First-principles data

L12 Pd3Sc
functional: PET-OMAD-S (machine-learned potential)
wavenumber of the lowest-lying optical phonon at the Brillouin zone centre (negative if imaginary): 138.0 cm⁻¹
average linear thermal expansion coefficient at 300 K: 10.03 10⁻⁶/K
average Grüneisen parameter at 300 K: 1.714
constant-pressure heat capacity (Cp) at 300 K: 96.76 J/(mol K)
S_298.15: 140.88 J/(mol K)

zirconyl sulfate (ZrO(SO4)) (No. 119), temperature: 300
functional: self-consistent phonons (a learned potential corrected by r²SCAN, on DFT's structure as the potential relaxed it when warm)
S_vib (300 K, SCPH, r2SCAN-corrected MLIP): 120.4 J/(mol K)

indium aluminum nitride (InAlN2) (No. 122)
functional: PET-OMAD-S (machine-learned potential)
wavenumber of the lowest-lying optical phonon at the Brillouin zone centre (negative if imaginary): 134.6 cm⁻¹
average linear thermal expansion coefficient at 300 K: 2.944 10⁻⁶/K
average Grüneisen parameter at 300 K: 0.623
constant-pressure heat capacity (Cp) at 300 K: 70.84 J/(mol K)
S_298.15: 68.40 J/(mol K)

B2 RhMg
functional: DFT-LDA
average linear thermal expansion coefficient at 300 K: 11.27 10⁻⁶/K
average Grüneisen parameter at 300 K: 1.776
constant-pressure heat capacity (Cp) at 300 K: 46.86 J/(mol K)
S_298.15: 58.46 J/(mol K)

zincblende cadmium selenide (CdSe) (No. 216)
functional: PBEsol, quasi-harmonic to first order, at constant pressure, with the electrons' part, if any
isobaric heat capacity Cp at 300 K (PBEsol): 48.2 J/(mol K)
experiment: CdSe (α, P63mc): heat capacity = 49.43 J/(mol K) (298 K)

sodium hydride (NaH) (No. 225)
functional: DFT (PBEsol)
remark: doubtful
average linear thermal expansion coefficient at 300 K: 35.05 10⁻⁶/K
average Grüneisen parameter at 300 K: 1.227
constant-pressure heat capacity (Cp) at 300 K: 35.60 J/(mol K)
S_298.15: 38.08 J/(mol K)
experiment: linear thermal expansion coefficient = 64 10⁻⁶/K (295 K, quoted from Handbook of Physical Quantities), heat capacity = 36.4 J/(mol K) (298.15 K, evaluated compilation), standard entropy = 40 J/(mol K) (cubic, 298 K)

barium indium oxide (BaIn2O4) (No. 11)
functional: PBEsol, quasi-harmonic to first order, at constant pressure
isobaric heat capacity Cp at 300 K (PBEsol): 149.1 J/(mol K)

B1 potassium bromide (KBr)
functional: DFT (PBEsol)
average linear thermal expansion coefficient at 300 K: 39.63 10⁻⁶/K
S_298.15: 96.26 J/(mol K)
experiment: linear thermal expansion coefficient = 38.4 10⁻⁶/K (single crystal, 300 K), standard entropy = 96.41 J/(mol K) (B1, 298 K)

sodium magnesium antimonide (NaMgSb) (No. 129)
functional: PET-OMAD-S (machine-learned potential)
average linear thermal expansion coefficient at 300 K: 28.09 10⁻⁶/K
average Grüneisen parameter at 300 K: 1.558
constant-pressure heat capacity (Cp) at 300 K: 74.28 J/(mol K)
S_298.15: 115.14 J/(mol K)

PaZrTc2 intermetallic (No. 225)
functional: r²SCAN, quasi-harmonic to first order, at constant pressure
constant-pressure heat capacity Cp at 300 K computed with the r2SCAN functional: 99.2 J/(mol K)

PbSiTeO6 (No. 149), element: Te
functional: PBEsol, harmonic
ω_upper/ω_lower for the first phonon band gap (PBEsol, 1 if none): 1.08
PBEsol zero-point energy: 75.0 meV per atom
vibrational contribution to the entropy at T = 298 K from DFT-PBEsol: 169.2 J/(mol K)
vibrational heat capacity at 298 K from PBEsol harmonic phonon calculations: 160.2 J/(mol K)
phonon band centre of the Te sublattice (DFT-PBEsol): 251 cm⁻¹
PBEsol rms displacement of Te along one axis at 298 K: 0.063 Å

copper rhodium chloride (Cu3RhCl6) (No. 146)
functional: PET-MAD, harmonic, on a structure that the potential relaxed and DFT didn't
first phononic band gap edge ratio from a machine-learned interatomic potential (upper/lower, 1 when there is no gap): 1.15
zero-point vibrational energy (ZPVE) from a machine-learning interatomic potential: 32.8 meV per atom
harmonic lattice entropy at 298 K from ML force field phonons: 372 J/(mol K)